{"formula": "NiTeO₄", "sg": "Imma", "xc": "r²SCAN+U+rVV10", "total magnetic moment per atom [μB per atom]": 0.00}
{"formula": "Fe₅Si", "sg": "Cmmm", "xc": "r2SCAN", "total magnetic moment per atom [μB per atom]": 1.92}
{"formula": "Pd₂RhV", "sg": "Pmmn", "xc": "r2SCAN", "total magnetic moment per atom [μB per atom]": 0.00}
{"formula": "Sr6ZnBi2", "sg": "P-62m", "xc": "r²SCAN+rVV10", "total magnetic moment per atom [μB per atom]": 0.06}
{"formula": "PuFeCaO₆", "sg": "P-31c", "xc": "r²SCAN+U", "total magnetic moment per atom [μB per atom]": 0.67}
{"formula": "PtNiF₆", "sg": "R-3", "case": "biaxially strained by +1.5% in the (10-10) plane", "xc": "HSE06", "total magnetic moment per atom [μB per atom]": 0.25, "experiment": "unstrained PtNiF6 (LiSbF6 type, R-3): saturation moment per atom 0.136 μB (4.2 K, magnetization vs 1/H)"}
{"formula": "Co₆Rh", "sg": "C2/m", "case": "biaxially strained by +1% in the (001) plane", "xc": "r2SCAN", "total magnetic moment per atom [μB per atom]": 1.75}
{"formula": "IrCe₂Ge", "sg": "P2₁/m", "xc": "BEEF-vdW", "total magnetic moment per atom [μB per atom]": 0.24}
{"formula": "AuMn₂N", "sg": "R-3m", "case": "(11-20)-oriented surface, slab thickness = 5.7 Å", "xc": "HSE06", "total magnetic moment per atom [μB per atom]": 1.83}
{"formula": "Ba2La2Mn4O11", "sg": "Cmmm", "xc": "r²SCAN+U", "total magnetic moment per atom [μB per atom]": 0.00}
{"formula": "Mn₂SSe₂", "case": "freestanding sheet, bilayer, 180° twist, Se on top of S", "xc": "HSE12s", "total magnetic moment per atom [μB per atom]": 1.60}
{"formula": "Cu₂Lu₃CsTe₆", "sg": "P-3m1", "xc": "r²SCAN+rVV10", "total magnetic moment per atom [μB per atom]": 0.00}
{"formula": "Bi₂Eu₃S₄F₄", "sg": "I4/mmm", "xc": "r²SCAN+rVV10", "total magnetic moment per atom [μB per atom]": 1.57, "experiment": "saturation moment per atom 1.291 μB (polycrystal, saturation value of a Brillouin fit to M(H) at 5 K)"}
{"formula": "AgBr", "sg": "P6₃/mmc", "xc": "r²SCAN+rVV10", "total magnetic moment per atom [μB per atom]": 0.00}
{"formula": "CuTi6N4", "sg": "R-3m", "xc": "r2SCAN", "total magnetic moment per atom [μB per atom]": 0.00}
{"formula": "GdOF", "sg": "Cmme", "xc": "PBEsol", "total magnetic moment per atom [μB per atom]": 0.00}
{"formula": "Co₇O₁₂As₂", "sg": "Imma", "xc": "r²SCAN+U", "total magnetic moment per atom [μB per atom]": 0.00}
{"formula": "NiSe", "sg": "R3m", "xc": "r2SCAN", "remark": "the magnetic order is undecided", "total magnetic moment per atom [μB per atom]": 0.00}
{"formula": "Y₂B₃C₂", "sg": "Cmmm", "xc": "r2SCAN", "total magnetic moment per atom [μB per atom]": 0.00}
{"formula": "red bronze Mo₃KO₉", "xc": "r²SCANh", "total magnetic moment per atom [μB per atom]": 0.00}
{"formula": "AlTiSbO6", "sg": "P42nm", "xc": "r2SCAN", "total magnetic moment per atom [μB per atom]": 0.00}
{"formula": "CrTlAsO₆", "sg": "C2", "xc": "r2SCAN", "total magnetic moment per atom [μB per atom]": 0.22}
{"formula": "TlP", "sg": "P212121", "xc": "r²SCAN+rVV10", "total magnetic moment per atom [μB per atom]": 0.00}
{"formula": "Ni₈Ir₂Fe", "sg": "C2/m", "case": "(1 1 0)-oriented surface, slab thickness = 3.4 Å", "xc": "PBEsol", "total magnetic moment per atom [μB per atom]": 0.87}
{"formula": "WAsO₄", "sg": "P3", "xc": "r²SCAN+rVV10", "total magnetic moment per atom [μB per atom]": 0.00}
{"formula": "NpSb₂", "sg": "P4/nmm", "xc": "LDA", "remark": "not the ground state", "total magnetic moment per atom [μB per atom]": 1.08}
{"formula": "BiTa3O9", "sg": "Pnma", "xc": "r2SCAN", "total magnetic moment per atom [μB per atom]": 0.00}
{"formula": "Chevrel-phase Mo₆NdS₈", "xc": "r2SCAN", "remark": "4f moments left out", "total magnetic moment per atom [μB per atom]": 0.00}
{"formula": "orthorhombic CoEuO₃", "xc": "r²SCAN+U", "total magnetic moment per atom [μB per atom]": 1.20}
{"formula": "Hf3Ni8Ga", "sg": "R3m", "xc": "r2SCAN", "total magnetic moment per atom [μB per atom]": 0.02}
{"formula": "WAlO₅", "sg": "P-3", "xc": "r²SCAN+rVV10", "total magnetic moment per atom [μB per atom]": 0.00}
{"formula": "Cu₂Ni₁₅Ca₂", "sg": "R-3m", "xc": "r2SCAN", "total magnetic moment per atom [μB per atom]": 0.45}